First-principles data

| Compound | Space group | Case | Method | Remark | Result | experiment |
|---|---|---|---|---|---|---|
| tetragonal ordered Ga₀.₅Al₀.₅Sb | P4̄m2, #115 | ordered, space group P4̄m2, 67% unlike pairs | HSE06 | - | average volume per atom 29.1 Å3/atom | - |
| P-phase NaNbO₃ | - | r2SCAN-optimized structure | LAK | - | theoretical minimum direct band gap 3.06 eV | smallest direct gap = 4.45 eV (295 K, spectroscopic ellipsometry) |
| Ba7H12Br2 | P-6 | - | r²SCAN | - | energy above the convex hull 0.0 meV/atom; E_coh 3.08 eV per atom; crystallographic density Dx 4.40 g/cm^3 | - |
| orthorhombic BeTe₂Zn | Pmn2₁, #31 | Zn-on-Te antisite, Wyck. 2a, frac. coords. 0 0.1 0.38 | r2SCAN+rVV10 with HSE06 band edges | - | (-1/-2) thermodynamic transition level above the valence band edge 1.88 eV; (-1/-2) thermodynamic transition level below the conduction band edge 0.69 eV | - |
| hexagonal ordered W₀.₅Mo₀.₅Se₂ | P6̄m2, #187 | - | r2SCAN shifted to the HSE06 gap+SOC | - | theoretical offset of the absorption onset above the band gap 0.34 eV; direct absorption onset at α = 10 μm⁻¹ 2.05 eV; α at 589 nm (direct transitions only) 11 per μm; ideal PCE at 0.5 μm absorber thickness (direct transitions only) 22.8 % | - |
| orthorhombic NbO₃Sr | Pnma, #62 | - | r²SCAN | - | average Bader volume of Sr 16.3 Å3; average Bader volume of Nb 9.8 Å3; average Bader volume of O 13.1 Å3 | - |
| orthorhombic K₂S₂Te | Cmc2₁, #36 | - | PBEsol | - | lowest Γ-point phonon frequency excluding acoustic modes (imaginary reported as negative) 67.77 cm-1 | - |
| monoclinic ordered Si₀.₇₅Sn₀.₂₅ | C2/m, #12 | - | PET-MAD-S 1.6 (machine-learned potential) | - | lowest Γ-point phonon frequency excluding acoustic modes (imaginary reported as negative) 65.97 cm-1 | - |
| La8NiAu2 | C2/m | - | r²SCAN | - | elastic constant C11 51.6 GPa; elastic constant C12 26.7 GPa; elastic constant C13 27.5 GPa; elastic constant C22 54.6 GPa; elastic constant C23 35.5 GPa; elastic constant C33 52.6 GPa | - |
| orthorhombic CeF₂I₂O₆ | Pna2₁, #33 | - | r²SCAN | - | B0 47 GPa | - |
| MnInF5 | C2/c | - | HSE06 | - | max abs(m) in Mn atomic spheres 4.18 μ_B | - |
| trigonal Br₆LiScSr | P3̄1c, #163 | - | r2SCAN+rVV10 | - | ⟨q_Bader⟩(Li) 0.91 e; ⟨q_Bader⟩(Sr) 1.61 e; ⟨q_Bader⟩(Sc) 1.94 e; ⟨q_Bader⟩(Br) -0.74 e | - |
| AlB2-type NbB2 | P6/mmm | - | TPSS | - | average volume per atom 9.3 Å3/atom | - |
| orthorhombic BaCu₂O₃ | Cmmm, #65 | +1% biaxial strain in (001), no Poisson relaxation | SevenNet-0 (machine-learned potential) | - | E_strained − E_unstrained 3.143 meV/atom; mean in-plane stress (negative in compression) 3.174 GPa | - |
| Cu2CdSiSe4 | Pmn21 | +2% uniaxial strain along [100] | GLLB-SC | - | theoretical smallest direct gap 1.505 eV | - |
| orthorhombic CoO₄U | Imma, #74 | - | r2SCAN+U | - | average volume per atom 12.3 Å3/atom | volume = 12.23 Å³/atom (diffraction) |
| tetragonal CoPdScSn | P4/nmm, #129 | - | r²SCAN | - | average volume per atom 16.3 Å3/atom | - |
| hexagonal N₂SeZr₂ | P6₃/mmc, #194 | - | r²SCAN | - | me* 0.43 mₑ | - |
| HfSiCSn | P3m1 | on the lattice of GeSiCSn | PBEsol | - | lowest Γ-point phonon frequency excluding acoustic modes (imaginary reported as negative) 93.37 cm-1 | - |
| tetragonal Cl₅Fr₂Ni | P4/mmm, #123 | - | r2SCAN+U+rVV10 | - | energy above the convex hull 85 meV/atom; crystallographic density Dx 4.33 g/cm^3; formation energy per atom including spin-orbit coupling -1.484 eV per atom | - |
| Zn2Ge2P3As | C2 | - | PBEsol | - | crystallographic density Dx 4.516 g/cm^3; average distance from each atom to its closest neighbor 2.353 Å; lattice parameter along the a axis 12.14 Å; lattice parameter b 5.477 Å; c lattice constant 5.497 Å; β (conventional cell) 116.7 deg | - |
| tetragonal BiMg₃Pt₁₂ | P4/mmm, #123 | neutral missing Pt atom (site 1 of 5), calculated in a cell of 32 atoms | HSE06 | - | DOS near EF (about ±0.4 eV) 0.545 states/eV per atom | - |
| Zn₀.₆La₀.₄O₁.₂ on a Si substrate | - | - | r2SCAN with hybrid band edges | a learned potential made the glass; this method failed its lab check | conduction-edge offset (Zn₀.₆La₀.₄O₁.₂ relative to Si) 0.856 eV; valence-edge offset (barrier for holes) 2.334 eV | - |
| Ca3(SeO4)(TeO3)2 | P21 | - | r²SCAN | - | rate of change of the band gap with pressure -14.8 meV/GPa; theoretical derivative of the band gap with respect to ln V 0.63 eV; theoretical hydrostatic deformation potential of the lowest direct gap (dE/d ln V) 0.87 eV; bulk modulus −V(∂P/∂V) 42.6 GPa | - |